Computed values

According to DFT-LDA, ordered Ga0.5Al0.5Sb (I-42d) has a CBM effective mass of 0.04 mₑ.
At the r²SCAN level, Na2LiTlF6 (R-3) shows a cell volume per atom of 12.9 Å3/atom.
According to GGA-PBEsol, a neutral P vacancy (site 3 of 4) in In3Al3P4As2 (Cm) (36-atom cell) (remark: doubtful) has a total magnetic moment per cell of 0.224 μ_B and a maximum spin magnetic moment on a single atom of 0.025 μ_B.
At the PBE+rVV10L level, 4H-silver (at 7.5 GPa) shows a N(E) within ~0.2 eV of EF of 0.270 states/eV per atom and a ⟨vF⟩ of 13.62 10⁵ m/s.
At the GGA-PBE level, Ta6Ni5B4 (Imm2) shows a theoretical density of 12.98 g/cm3, an energy relative to competing phases of 55 meV/atom, a cohesive energy of the solid of 7.06 eV atom⁻¹ and a density of states at the Fermi level of 0.56 per eV per atom.
According to r2SCAN+rVV10, LiSc(SO4)2 (R3) has a frequency of the lowest Γ-point optical mode of 65 cm⁻¹ and a highest zone-centre phonon wavenumber with the longitudinal-optical (LO) correction of 1374 cm⁻¹.
According to r2SCAN+rVV10, NaBe4P3 (P4/mmm) has a lowest optical phonon frequency of 77 cm⁻¹, a highest zone-centre phonon wavenumber with the longitudinal-optical (LO) correction of 632 cm⁻¹ and a frequency of Na vibrating in phase with its periodic images of 105 cm⁻¹.
At the HSE level, alpha-strontium uranate shows a calculated direct band gap of 3.93 eV.
According to optB88-vdW, B1 lanthanum monosulfide (+1% isotropic strain within the (001) plane) has a N(E) within ~0.2 eV of EF of 0.507 states/eV per atom, a ⟨vF⟩ of 8.052 10⁵ m/s, an E_strained − E_unstrained of 3.547 meV/atom and a mean in-plane stress σ∥ (positive = tensile) of 2.115 GPa.
At the r²SCAN level, BaRu2Sn2 (Fddd) shows a magnetic moment per atom of 0.00 μB/atom.
According to GGA-PBEsol, WSi (Pm-3m) has a N(E) within ~0.2 eV of EF of 1.073 states/eV per atom, a ⟨vF⟩ of 4.612 10⁵ m/s, an isotropic shear modulus μ (Hill approximation) of 63.69 GPa, an aggregate Young's modulus Y (VRH) of 176.1 GPa, an elastic modulus C11 of 293.3 GPa and an elastic modulus C12 of 227.8 GPa.
At the r2SCAN with the coupling to phonons level, Nb2W (Cmme) shows a Sommerfeld constant γ from r2SCAN of 14.43 mJ/(mol K²).
According to GGA-PBEsol, ilmenite NaBiO3 (R-3) has a cell volume per atom of 14.5 Å3/atom. Experimentally, NaBiO3 (R-3) has a volume of 14.31 Å³/atom (diffraction).
According to GGA-PBE, Ca2CdP2 (Cmc21) has a theoretical density of 3.52 g/cm3, an energy relative to competing phases of -40 meV/atom and a cohesive energy of the solid of 3.24 eV atom⁻¹.
According to r2SCAN+U, Fe2CrO4 (Imma) has a heat of formation of -1.90 eV atom⁻¹.
At the GGA-PBEsol level, Cd4SeS3 (Cm) shows a cell volume per atom of 25.6 Å3/atom.
According to PBE0, ordered AlAs0.5Sb0.5 (P-4m2) (at 3 GPa) has a calculated minimum direct band gap of 1.965 eV.
According to r2SCAN+U, Al2V3O6 (C2/m) has a heat of formation of -2.62 eV atom⁻¹.
According to r2SCAN+rVV10, 2H-SiC (P63mc) has a calculated minimum direct band gap of 4.463 eV. In the lab, SiC (3C, F-43m) shows a smallest direct gap of 6.0 eV (298 K).
At the GW (G0W0@PBE) level, zinc oxide (-0.75% isotropic strain within the (0001) plane) shows a calculated band gap of 2.03 eV. In the lab, unstrained ZnO (P63mc) shows a band gap of 3.3 eV (298 K).
At the phonons alone in PBEsol, at 300 K level, Li2MgPb (F-43m) shows an electron mean free path λ (300 K) of 15.0 nm.
At the PBEsol+DMFT at 600 K level, manganese tellurite (Pnma) (double counting: following, kelvin: 600) shows a relative DMFT spectral weight of the magnetic ions at the poorer gap edge (taken as 0 for no gap or a gap set by a wide band) of 3 % and a mean persistent Mn moment (DMFT) of 4.9 μ_B.
At the GGA-PBEsol level, RbAgCl2 (P4/mmm) shows a θD from the mean sound velocity of 175.5 K.
At the HSE06@PBE level, sodium azide (R-3m) (+1.6% isotropic strain within the (0001) plane) shows a calculated band gap of 5.34 eV.
At the GGA-PBEsol level, NaLi2Rh3O6 (C2/m) shows a mean Na–neighbor distance (6 nearest neighbors) of 2.269 Å and a mean Li–neighbor distance (6 nearest neighbors) of 2.230 Å.
According to r2SCAN+rVV10, NaTh2Se6 (Pmm2) has a cell volume per atom of 27.7 Å3/atom.
According to r²SCAN, cinnabar-type HgO (P3121) has a magnetic moment per atom of 0.00 μB/atom.
According to HSE, RbNa2AuO2 (Pnnm) has a calculated band gap of 3.46 eV.
At the r²SCAN level, MgZn12 (I4/mmm) shows a heat of formation of -0.01 eV atom⁻¹.
At the rev-vdW-DF2 level, NbReS4 (P-6m2) shows a N(E) within ~0.2 eV of EF of 0.766 states/eV per atom and a maximum spin magnetic moment on a single atom of 0.000 μ_B.
At the WC level, yttrium chloride (P63/m) (at 3 GPa) shows a calculated band gap of 4.07 eV.
At the r²SCAN level, AgCo3CrSe5 (R3m) shows a max. atomic moment of 2.96 μ_B, a volume magnetization μ0M of 0.00 T, an abs((N_↑ − N_↓)/(N_↑ + N_↓)) at EF of 0.0 % and an energetic preference for ferromagnetism over the lowest-lying alternative ordering of -108.9 meV per magnetic atom.